Simulation summary

Crystal	Space group	Case	Theory	Result	experimental value
B2 WMo	Pm-3m	-	DFT-PBEsol	mean linear thermal expansion coefficient at 300 K 4.677 10⁻⁶/K; mean Grüneisen parameter at 300 K 1.680; heat capacity at constant pressure at 300 K 47.70 J/(mol K); entropy at 298.15 K 61.22 J/(mol K)	-
face-centered cubic Pd	-	-	PET-OMAD-S (machine-learned potential)	mean linear thermal expansion coefficient at 300 K 12.95 10⁻⁶/K; mean Grüneisen parameter at 300 K 2.938; heat capacity at constant pressure at 300 K 24.64 J/(mol K); entropy at 298.15 K 35.48 J/(mol K)	linear thermal expansion coefficient 11.8 10⁻⁶/K (fcc, 293 K), Grüneisen parameter 2.26, heat capacity 6.21 cal/(mol K) (fcc), standard entropy 9.05 cal/(mol K) (298 K)
Be	P63/mmc	at 3 GPa	DFT-PBEsol	lowest optical phonon at the zone centre (negative if imaginary) 477.0 cm⁻¹; mean linear thermal expansion coefficient at 300 K 9.106 10⁻⁶/K; thermal expansion coefficient across the c axis at 300 K 10.04 10⁻⁶/K; thermal expansion coefficient along the c axis at 300 K 7.236 10⁻⁶/K; mean Grüneisen parameter at 300 K 1.116; heat capacity at constant pressure at 300 K 15.29 J/(mol K)	Be (P63/mmc) at ambient pressure: linear thermal expansion coefficient 11 10⁻⁶/K (along c, 291 to 593 K, X-ray diffraction), heat capacity 16.98 J/(mol K) (298 K); Be (hcp, P63/mmc) at ambient pressure: Grüneisen parameter 1.18; Be (hexagonal, P63/mmc) at ambient pressure: linear thermal expansion coefficient 12 10⁻⁶/K; Be (α, hcp, P63/mmc) at ambient pressure: linear thermal expansion coefficient 12 10⁻⁶/K (in the basal plane, 293 K)
TlBiS2	R-3m	-	PET-OMAD-S (machine-learned potential)	lowest optical phonon at the zone centre (negative if imaginary) 42.19 cm⁻¹; mean linear thermal expansion coefficient at 300 K 24.32 10⁻⁶/K; mean Grüneisen parameter at 300 K 2.030; heat capacity at constant pressure at 300 K 100.72 J/(mol K); entropy at 298.15 K 181.36 J/(mol K)	-
wurtzite InP	P63mc	-	DFT-PBEsol	lowest optical phonon at the zone centre (negative if imaginary) 52.01 cm⁻¹; mean linear thermal expansion coefficient at 300 K 4.217 10⁻⁶/K; thermal expansion coefficient across the c axis at 300 K 4.124 10⁻⁶/K; thermal expansion coefficient along the c axis at 300 K 4.405 10⁻⁶/K; mean Grüneisen parameter at 300 K 0.568; heat capacity at constant pressure at 300 K 45.32 J/(mol K)	InP (F-43m): Grüneisen parameter 0.6 (high-temperature value, thermal expansion), heat capacity 45.4 J/(mol K) (298.15 K, evaluated compilation); InP (cubic, F-43m): linear thermal expansion coefficient 4.75 10⁻⁶/K (single crystal, 300 K), linear thermal expansion coefficient 4.5 10⁻⁶/K; InP (zincblende, F-43m): linear thermal expansion coefficient 4.5 10⁻⁶/K (298 K)
KCu4Se4	Cmmm	-	PBEsol, quasi-harmonic to first order, at constant pressure	heat capacity at constant pressure at 300 K by PBEsol 223.2 J/(mol K)	-
NiCoO2	R-3m	-	a learned potential, harmonic, at constant volume, on a structure that the potential relaxed and DFT didn't	harmonic heat capacity at 298 K by a learned potential 82.0 J/(mol K)	-
SnOS	P213	-	PET-OMAD-S (machine-learned potential)	lowest optical phonon at the zone centre (negative if imaginary) 106.3 cm⁻¹; mean linear thermal expansion coefficient at 300 K 7.709 10⁻⁶/K; mean Grüneisen parameter at 300 K 1.095; heat capacity at constant pressure at 300 K 64.32 J/(mol K); entropy at 298.15 K 75.66 J/(mol K)	-
CsMgBr3	Pm-3m	-	PBEsol, harmonic, at constant volume	harmonic heat capacity at 298 K by PBEsol 121.5 J/(mol K)	-
rocksalt BaS	-	at 1.5 GPa	DFT-PBEsol	mean electronic relative permittivity 5.088; mean linear thermal expansion coefficient at 300 K 10.67 10⁻⁶/K; mean Grüneisen parameter at 300 K 1.321; heat capacity at constant pressure at 300 K 48.52 J/(mol K); entropy at 298.15 K 77.04 J/(mol K); long-wavelength refractive index (mean over directions) 2.256	BaS (Fm-3m) at ambient pressure: heat capacity 11.8 cal/(mol K) (293 K), standard entropy 78.24 J/(mol K) (298 K), refractive index 2.155 (at 589 nm); BaS (cubic, Fm-3m) at ambient pressure: linear thermal expansion coefficient 12 10⁻⁶/K (298 to 1273 K); BaS (rock-salt, Fm-3m) at ambient pressure: electronic permittivity 4.5
Pd5InP	P4/mmm	-	PET-MAD, harmonic (on a structure that the potential relaxed and DFT didn't)	ratio of the lowest phonon gap's upper edge to its lower (1 if there is no gap) by a learned potential 1.21; zero-point energy by a learned potential 28.9 meV per atom; vibrational entropy at 298 K by a learned potential 245.7 J/(mol K); harmonic heat capacity at 298 K by a learned potential 165.2 J/(mol K)	-
LuScP2O8	I-4m2	-	DFT-PBEsol	mean electronic relative permittivity 3.631; mean linear thermal expansion coefficient at 300 K 5.110 10⁻⁶/K; thermal expansion coefficient across the c axis at 300 K 4.772 10⁻⁶/K; thermal expansion coefficient along the c axis at 300 K 5.787 10⁻⁶/K; mean Grüneisen parameter at 300 K 0.946; heat capacity at constant pressure at 300 K 200.2 J/(mol K)	-
LiNO3	R-3c	-	DFT-PBEsol	mean linear thermal expansion coefficient at 300 K 38.99 10⁻⁶/K; thermal expansion coefficient across the c axis at 300 K 24.23 10⁻⁶/K; thermal expansion coefficient along the c axis at 300 K 68.51 10⁻⁶/K; mean Grüneisen parameter at 300 K 1.797; heat capacity at constant pressure at 300 K 84.45 J/(mol K); entropy at 298.15 K 83.85 J/(mol K)	heat capacity 83.3 J/(mol K) (298 K), standard entropy 88 J/(mol K) (trigonal)
Heusler ScAu2Al	-	-	DFT-PBEsol	lowest optical phonon at the zone centre (negative if imaginary) 68.78 cm⁻¹; mean linear thermal expansion coefficient at 300 K 15.10 10⁻⁶/K; mean Grüneisen parameter at 300 K 2.568; heat capacity at constant pressure at 300 K 99.68 J/(mol K); entropy at 298.15 K 173.88 J/(mol K)	-
ScAg2	I4/mmm	-	PET-OMAD-S (machine-learned potential)	entropy at 298.15 K 113.22 J/(mol K)	-
TiCu	Pnma	-	PET-OMAD-S (machine-learned potential)	lowest optical phonon at the zone centre (negative if imaginary) 35.58 cm⁻¹; mean linear thermal expansion coefficient at 300 K 12.99 10⁻⁶/K; mean Grüneisen parameter at 300 K 1.752; heat capacity at constant pressure at 300 K 47.60 J/(mol K); entropy at 298.15 K 62.92 J/(mol K)	-
TlScSe2	P-3m1	element: Tl	r²SCAN+rVV10, harmonic	ratio of the lowest phonon gap's upper edge to its lower (1 if there is no gap) by r2SCAN 1; zero-point energy by r2SCAN 22.7 meV per atom; vibrational entropy at 298 K by r2SCAN 174.0 J/(mol K); mean frequency of Tl's vibrations by r2SCAN 41 cm⁻¹; mean force constant of Tl by r2SCAN 23 N/m; root-mean-square displacement of Tl along one axis at 0 K by r2SCAN 0.0473 Å	-
BaPd2P2	I4/mmm	-	PET-OMAD-S (machine-learned potential)	lowest optical phonon at the zone centre (negative if imaginary) 61.58 cm⁻¹; mean linear thermal expansion coefficient at 300 K 17.11 10⁻⁶/K; mean Grüneisen parameter at 300 K 2.519; heat capacity at constant pressure at 300 K 122.75 J/(mol K); entropy at 298.15 K 185.40 J/(mol K)	-
LuYSnC	P63mc	-	a learned potential, quasi-harmonic to first order, at constant pressure, on a structure that the potential relaxed and DFT didn't	heat capacity at constant pressure at 300 K by a learned potential 90.8 J/(mol K)	-
Li9Zn2P2F7	P4/nmm	-	a learned potential, quasi-harmonic to first order, at constant pressure, on a structure that the potential relaxed and DFT didn't	heat capacity at constant pressure at 300 K by a learned potential 434 J/(mol K)	-
LiLaO	P4/nmm	-	PET-MAD, harmonic (on a structure that the potential relaxed and DFT didn't)	ratio of the lowest phonon gap's upper edge to its lower (1 if there is no gap) by a learned potential 1.6; zero-point energy by a learned potential 43.4 meV per atom; vibrational entropy at 298 K by a learned potential 81.3 J/(mol K); harmonic heat capacity at 298 K by a learned potential 66.3 J/(mol K)	-
NaAgTe	P4/nmm	-	PBEsol, quasi-harmonic to first order, at constant pressure, with the electrons' part, if any	heat capacity at constant pressure at 300 K by PBEsol 78.0 J/(mol K)	-
zincblende SiC	-	at 8 GPa	DFT-PBEsol	mean linear thermal expansion coefficient at 300 K 1.858 10⁻⁶/K; mean Grüneisen parameter at 300 K 0.644; heat capacity at constant pressure at 300 K 26.32 J/(mol K); entropy at 298.15 K 16.488 J/(mol K)	SiC (phase not stated) at ambient pressure: Grüneisen parameter 0.76 (high-temperature value, thermal expansion); SiC (β, F-43m) at ambient pressure: linear thermal expansion coefficient 4.5 10⁻⁶/K (293 to 1273 K, whisker), heat capacity 26.8 J/(mol K) (298.15 K); SiC (β, cubic, F-43m) at ambient pressure: standard entropy 16.61 J/(mol K) (298 K)
RbErO2	R-3m	-	PBEsol, quasi-harmonic to first order, at constant pressure	heat capacity at constant pressure at 300 K by PBEsol 89.2 J/(mol K)	-
Tl2YCuTe3	P63/mmc	-	PBEsol, quasi-harmonic to first order, at constant pressure, with the electrons' part, if any	heat capacity at constant pressure at 300 K by PBEsol 175.0 J/(mol K)	-
Li2RhAl	F-43m	-	DFT-PBEsol	lowest optical phonon at the zone centre (negative if imaginary) 234.4 cm⁻¹; mean linear thermal expansion coefficient at 300 K 13.45 10⁻⁶/K; mean Grüneisen parameter at 300 K 1.319; heat capacity at constant pressure at 300 K 85.92 J/(mol K); entropy at 298.15 K 91.84 J/(mol K)	-
Ho2MgZrAs4	P4/mmm	-	a learned potential, quasi-harmonic to first order, at constant pressure, on a structure that the potential relaxed and DFT didn't	heat capacity at constant pressure at 300 K by a learned potential 193.6 J/(mol K)	-
LiIrAl2	Fm-3m	-	DFT-PBEsol	lowest optical phonon at the zone centre (negative if imaginary) 210.8 cm⁻¹; mean linear thermal expansion coefficient at 300 K 10.15 10⁻⁶/K; mean Grüneisen parameter at 300 K 1.663; heat capacity at constant pressure at 300 K 87.88 J/(mol K); entropy at 298.15 K 98.76 J/(mol K)	-
Y2ZrO5	P21/c	-	a learned potential, harmonic, on a structure that the potential relaxed and DFT didn't	ratio of the lowest phonon gap's upper edge to its lower (1 if there is no gap) by a learned potential 1.02; zero-point energy by a learned potential 63.0 meV per atom; vibrational entropy at 298 K by a learned potential 158.4 J/(mol K)	-
K4OBr2	I4/mmm	element: K	PBEsol, harmonic	ratio of the lowest phonon gap's upper edge to its lower (1 if there is no gap) by PBEsol 1.19; zero-point energy by PBEsol 21.3 meV per atom; vibrational entropy at 298 K by PBEsol 325.5 J/(mol K); harmonic heat capacity at 298 K by PBEsol 168.0 J/(mol K); mean frequency of K's vibrations by PBEsol 103 cm⁻¹	-
B2 TmMg	-	-	PBEsol, quasi-harmonic to first order, at constant pressure, with the electrons' part, if any	heat capacity at constant pressure at 300 K by PBEsol 50.0 J/(mol K)	-
VPdAu	Pnma	-	a learned potential, quasi-harmonic to first order, at constant pressure, on a structure that the potential relaxed and DFT didn't	heat capacity at constant pressure at 300 K by a learned potential 72.6 J/(mol K)	-